Table 9. First electron affinity of some elements
Element	EA (kJ/mol)
phosphorus (P)	72
sulfur (S)	200
chlorine (Cl)	349
argon (Ar)	unbound
potassium (K)	48
calcium (Ca)	2.4
scandium (Sc)	17
titanium (Ti)	7.3
vanadium (V)	51
chromium (Cr)	65